Simulation summary

Crystal & Space group & System & Method & Remark & Result & measured \\
\hline
tetragonal NaZnP & P4/nmm, no. 129 & Al$_\text{Zn}$ defect, in the growth that favours it most & r2SCAN with HSE06 band edges & - & formation energy ΔE$_f$ with the Fermi level at the center of the bandgap 0.31 eV & - \\
orthorhombic Cs$_2$VBr$_4$Cl$_2$ & Fmmm, no. 69 & - & r2SCAN+U+rVV10 shifted to the HSE06 gap & - & refractive index n along [100] at λ = 589 nm 2.69; n$_b$(589 nm) 2.31; refractive index for 589 nm light polarised parallel to the c-axis 2.75 & - \\
CaZn2N2 & P-3m1 & - & r2SCAN & - & E$_{form}$ -0.55 eV per atom & - \\
Pb4SnSe2Te3 & R-3m & - & WC & doubtful: it includes the strain energy of another functional's geometry & E$_{form}$ -0.45 eV per atom & - \\
cubic LaAlO$_3$(110)/cubic GaN(110) junction & - & - & r2SCAN+rVV10 & - & interface separation energy 2.32 J/m^2; smallest cross-interface atomic separation 1.86 Å; interfacial dipole energy -0.94 eV & - \\
tetragonal ZnAl$_2$S$_4$ & I$\bar{4}$, no. 82 & - & HSE06 & - & calculated direct band gap 4.33 eV; calculated SOC-corrected band gap 4.29 eV & ZnAl2S4 (Fd-3m): band gap 3.5 eV (single crystal, 300 K, optical absorption edge) \\
monoclinic Na$_2$SbBr$_5$ & C2, no. 5 & - & r2SCAN+rVV10 & - & average Bader volume of Na 9.5 Å^3; average Bader volume of Sb 21.0 Å^3; average Bader volume of Br 41.2 Å^3 & - \\
tetragonal AgCuHgSnTe$_4$ & I$\bar{4}$, no. 82 & +3% uniaxial strain along [100] & HSE06 & - & calculated electronic band gap 0.18 eV & - \\
NdThCN & P4/nmm & - & r2SCAN & - & crystallographic density D$_x$ 9.18 g/cm^3; decomposition energy ΔE$_d$ (compound minus competing phases) 42 meV per atom; DOS at the Fermi level 0.19 per eV per atom & - \\
rhombohedral PtNiGe$_2$Si$_2$ & R$\bar{3}$m, no. 166 & - & RPA@r2SCAN & - & E$_{form}$ -0.17 eV per atom & - \\
Y12Ni6Sn & Im-3 & (110) surface, ending in half a plane of Sn over YNi & r2SCAN & - & surface formation energy 1.15 J/m^2 & - \\
tetragonal AgZn$_2$InTe$_4$ & I$\bar{4}$2m, no. 121 & N$_\text{Te}$ defect, in the growth that favours it most & r2SCAN+rVV10 with HSE06 band edges & - & E$_{form}$ at the VBM (q = 0) 3.46 eV; E$_{form}$ at the VBM (q = -1) 3.51 eV & - \\
CsMgCl3·6H2O & C2/c & - & r2SCAN & - & cell volume per atom 13.4 Å3/atom & CsMgH12Cl3O6 (P1): volume 13.37 Å³/atom (diffraction) \\
Sr2Ca6RhPt & Fm-3m & - & r2SCAN & - & electric field gradient V$_{zz}$ at Pt 0.00 ×10²¹ V/m² & - \\
hexagonal BaGe$_3$O$_4$ & P$\bar{6}$2c, no. 190 & on the lattice of BaSn3O4 & r2SCAN & - & CBM effective mass 0.43 m₀ & - \\
orthorhombic Ta$_2$VN$_3$ & Ima2, no. 46 & - & HSE06 & doubtful: it includes the strain energy of another functional's geometry & E$_{form}$ -1.19 eV per atom & - \\
Ti$_8$Se$_3$(001)/AlP(110) junction & - & - & r2SCAN+rVV10 & this method failed a lab check: work of separation & interface separation energy 2.04 J/m^2 & - \\
orthorhombic MnMoN$_2$ & Pbcm, no. 57 & - & r2SCAN & - & shear modulus 126 GPa; E-modulus 325 GPa & - \\
NaAgF2 & P21/m & +2% uniaxial strain along [100], other dimensions held & r2SCAN & - & strain energy 1.610 meV per atom; applied uniaxial stress (σ > 0 for tension) 1.849 GPa & - \\
monoclinic SrLaMnTaO$_6$ & Pc, no. 7 & - & r2SCAN+U & - & shear modulus 65.7 GPa; E-modulus 172 GPa; Poisson's ratio (μ) 0.31; crystallographic density D$_x$ 6.99 g/cm^3; hydrostatic bulk modulus 149 GPa; universal anisotropy index A^U 0.14 & - \\
orthorhombic Ni$_3$Cr$_2$O$_8$ & C222$_1$, no. 20 & - & r2SCAN+U & - & DOS-weighted average phonon frequency ω$_{av}$ 383 cm⁻¹; Debye temperature θ$_D$ from the average phonon frequency 735 K; width of the widest forbidden frequency range between phonon bands 125 cm⁻¹; zero-point energy 71.2 meV per atom; specific heat at constant volume at 298 K 0.592 J/g·K & - \\
rock-salt SrO & Fm$\bar{3}$m, no. 225 & O$_\text{i}$ defect & DD-RSH-CAM & - & (0/-2) charge transition level above the VBM 4.32 eV; (0/-2) charge transition level below the CBM 2.07 eV & - \\
rhombohedral Li$_4$SrP$_2$ & R$\bar{3}$m, no. 166 & - & r2SCAN & - & average second-order on-site IFC of Li atoms 52 N/m; average second-order on-site IFC of Sr atoms 72 N/m; average second-order on-site IFC of P atoms 93 N/m & - \\
trigonal BaGe$_4$O$_9$ & P321, no. 150 & p-type transport & HSE06 + SOC & - & S at carrier concentration 1e+18 cm⁻³ and T = 300 K 753 μV K⁻¹; S at carrier concentration 1e+19 cm⁻³ and T = 300 K 555 μV K⁻¹; S at carrier concentration 1e+20 cm⁻³ and T = 300 K 358 μV K⁻¹; S at carrier concentration 1e+21 cm⁻³ and T = 300 K 166 μV K⁻¹ & - \\
tetragonal ScB$_3$N$_4$ & P$\bar{4}$m2, no. 115 & - & r2SCAN & - & E$_{form}$ -0.94 eV per atom & - \\
tetragonal Zn$_5$Al$_4$ & I4/mmm, no. 139 & - & r2SCAN & - & reflection dip wavelength λ$_{dip}$ 630 nm; reflectivity at the dip 71 % & - \\
Tl2AgAl3Si3O12 & Cc & temperature: 300 & Boltzmann equation in PET-MAD, on a structure that the potential relaxed and DFT didn't & - & wave-like tunneling fraction of κ$_L$ at 300 K from the Boltzmann transport equation with a machine learning potential 45.61 %; MLIP-BTE ratio of four-phonon to total scattering for heat-conducting modes at T = 300 K 14.8 %; Λ$_{50}$ at 300 K (phonon BTE, MLIP) 5.8 nm; aa component of the lattice thermal conductivity tensor at 300 K (phonon Boltzmann equation, ML interatomic potential) 0.98 W/(m·K); lattice thermal conductivity along the b axis at 300 K from the Boltzmann transport equation with a machine-learning potential 0.99 W/(m·K); c-axis lattice thermal conductivity at 300 K from the Boltzmann transport equation with a machine-learned potential 1.16 W/(m·K) & - \\
orthorhombic Sr$_4$ON$_2$ & Pnma, no. 62 & - & r2SCAN & - & crystallographic density D$_x$ 4.71 g/cm^3; decomposition energy ΔE$_d$ (compound minus competing phases) 118 meV per atom; E$_{coh}$ 4.02 eV per atom & - \\
beta-Ca2SiO4 & P21/c & Ca and Si on each other's sites, charge: 0 & r2SCAN & ends as another defect, in which an exchanged atom lies far from the site that it was given & formation energy of a close antisite pair 5.80 eV & - \\
coesite (SiO$_2$) & - & - & HSE06 & - & calculated direct band gap 7.90 eV; calculated SOC-corrected band gap 7.71 eV & SiO2 (P42/mnm): optical gap 8.75 eV (single crystal, 290 K, optical absorption threshold); SiO2 (phase not stated): band gap 9.0 eV (300 K) \\
Sr2Pt2Ga & Immm & - & r2SCAN & - & Fermi-level DOS including spin-orbit effects 0.36 per eV per atom & - \\
orthorhombic La$_2$PdGe & Amm2, no. 38 & - & r2SCAN & - & plasma energy 1.80 eV; v$_F$,rms 3.22 ×10⁵ m/s; ρ·λ 54.0 ×10⁻¹⁶ Ω m²; minimum plasma frequency 1.00 eV; max. plasma freq. 2.34 eV; ρλ along the most favorable axis 35.1 ×10⁻¹⁶ Ω m² & - \\